Computed values

Cs2MgSn2Sb4 (Ibam) | PBE | volume 42.0 Å^3/atom
Li2IrGa (F-43m) | r²SCAN | volume 13.1 Å^3/atom; vs expt.: Li2IrGa (Fm-3m): volume 13.77 Å³/atom (diffraction)